Simulation summary

Within PBEsol+DMFT, Ni2AuZn in P4/mmm (under 7.5 GPa) is found to have an electronic heat capacity coefficient γ of 20.904 mJ/(mol K²).
Within PBEsol+DMFT, 1T-NbS2 is found to have an electronic heat capacity coefficient γ of 5.409 mJ/(mol K²). Experimentally, NbS2 (phase not stated) has a Sommerfeld coefficient of 10.71 mJ/(mol K²).
MoTa2W3 in P4/mmm was studied in PBEsol+DMFT, where its electronic heat capacity coefficient γ equals 5.742 mJ/(mol K²).
Within PBEsol+DMFT, Hf5TiTe6 in P-62m is found to have an electronic heat capacity coefficient γ of 4.02 mJ/(mol K²).
NiRhAl2 in P4/mmm was studied in PBEsol+DMFT, where its electronic heat capacity coefficient γ equals 5.756 mJ/(mol K²).
LaNiSnSi in Cmcm was studied in PBEsol+DMFT, where its electronic heat capacity coefficient γ equals 4.228 mJ/(mol K²).
Within PBEsol+DMFT, MgYRh4 in F-43m is found to have an electronic heat capacity coefficient γ of 11.118 mJ/(mol K²).
NiAgCu6 in Pmm2 (+1% (010) biaxial strain) was studied in PBEsol+DMFT, where its electronic heat capacity coefficient γ equals 10.280 mJ/(mol K²).
VB3 in R-3m was studied in PBEsol+DMFT, where its electronic heat capacity coefficient γ equals 1.460 mJ/(mol K²).
Ni5Pb in R32 (in the unit cell of Pd5Pb) was studied in PBEsol+DMFT, where its electronic heat capacity coefficient γ equals 77.22 mJ/(mol K²).
L10 NiPt in P4/mmm was studied in PBEsol+DMFT, where its electronic heat capacity coefficient γ equals 14.448 mJ/(mol K²). When Pt0.5Ni0.5 (alloy, disordered fcc, Fm-3m) is measured, the Sommerfeld coefficient is 12.81 mJ/(mol K²) (polycrystal, disordered, low-temperature specific heat).
Within PBEsol+DMFT, HfTa4Mo in Amm2 is found to have an electronic heat capacity coefficient γ of 20.538 mJ/(mol K²).
SrCo2Al9 in P6/mmm was studied in PBEsol+DMFT, where its electronic heat capacity coefficient γ equals 4.28 mJ/(mol K²). Experimentally, SrCo2Al9 (P6/mmm) has a Sommerfeld coefficient of 4.99 mJ/(mol K²) (at low temperatures, from the heat capacity, on single crystals).
Within PBEsol+DMFT, HfCrN in P4/nmm is found to have an electronic heat capacity coefficient γ of 5.325 mJ/(mol K²).
Within PBEsol+DMFT, Ti3RhCo2 in P4/mmm is found to have an electronic heat capacity coefficient γ of 23.334 mJ/(mol K²).
Within PBEsol+DMFT, CuCN2 in R-3m is found to have an electronic heat capacity coefficient γ of 4.148 mJ/(mol K²).